{"compound": "Mn4C3O", "space_group": "R-3m", "method": "MACE-MPA-0 (machine-learned potential)", "volume [A^3/atom]": 9}
{"compound": "Mo2WB6", "space_group": "No. 166", "method": "PBEsol", "volume [A^3/atom]": 9}
{"compound": "cubic SrF2", "space_group": "No. 225", "method": "LDA", "volume [A^3/atom]": 15, "experimental value": "volume 15.54 Å³/atom (diffraction)"}
{"compound": "ZrTaV2Ge2", "space_group": "P4mm", "method": "PBEsol", "volume [A^3/atom]": 16}
{"compound": "Mg4NiAg", "space_group": "No. 123", "method": "r2SCAN", "volume [A^3/atom]": 18}
{"compound": "Ir", "system": "-1.5% biaxial strain in the (110) plane", "method": "PET-OMAD-S (machine-learned potential)", "volume [A^3/atom]": 14, "experimental value": "unstrained Ir (Fm-3m): volume 14.15 Å³/atom (diffraction)"}
{"compound": "LaAgS", "space_group": "No. 129", "method": "WC", "volume [A^3/atom]": 25}
{"compound": "TiNbSi4", "space_group": "No. 22", "system": "-1.2% uniaxial strain along [010]", "method": "MACE-MPA-0 (machine-learned potential)", "volume [A^3/atom]": 14}
{"compound": "La2Rh", "space_group": "No. 166", "method": "r2SCAN", "volume [A^3/atom]": 32}
{"compound": "Tl2Se3", "space_group": "C2/c", "method": "r2SCAN", "volume [A^3/atom]": 29}
{"compound": "Tc5Ge2As5", "space_group": "No. 118", "method": "r2SCAN+rVV10", "volume [A^3/atom]": 16}
{"compound": "Ti3MoSi2Ge2", "space_group": "Pmm2", "method": "r2SCAN", "volume [A^3/atom]": 15}
{"compound": "Pd36B7", "space_group": "No. 5", "method": "r2SCAN", "volume [A^3/atom]": 14}
{"compound": "KBi(SO4)2", "space_group": "No. 155", "method": "r2SCAN", "volume [A^3/atom]": 15}
{"compound": "CrB-type YSi", "system": "-1.5% biaxial strain in the (100) plane", "method": "MACE-MPA-0 (machine-learned potential)", "volume [A^3/atom]": 21}
{"compound": "HfZrGa", "space_group": "No. 129", "method": "r2SCAN", "volume [A^3/atom]": 20}
{"compound": "AgMnBi", "space_group": "No. 129", "method": "PBEsol", "volume [A^3/atom]": 22}
{"compound": "Ag2ZnSnS4", "space_group": "I-42m", "system": "+1% biaxial strain in the (001) plane", "method": "PBEsol", "volume [A^3/atom]": 22}
{"compound": "Co3NiPt4", "space_group": "No. 1", "method": "PBEsol", "volume [A^3/atom]": 13}
{"compound": "Zr3ZnN", "space_group": "Pm-3m", "method": "LDA", "volume [A^3/atom]": 17}
{"compound": "Na6PdCl8", "space_group": "No. 225", "method": "r2SCAN", "volume [A^3/atom]": 23}
{"compound": "BeMgCd2Se4", "space_group": "No. 111", "method": "MACE-MPA-0 (machine-learned potential)", "volume [A^3/atom]": 26}
{"compound": "BaMgSi", "space_group": "No. 62", "method": "PBEsol", "volume [A^3/atom]": 27, "experimental value": "BaMgSi (P4/nmm): volume 27.88 Å³/atom (diffraction)"}
{"compound": "LaPmO2Cl2", "space_group": "No. 99", "method": "r2SCAN", "volume [A^3/atom]": 19}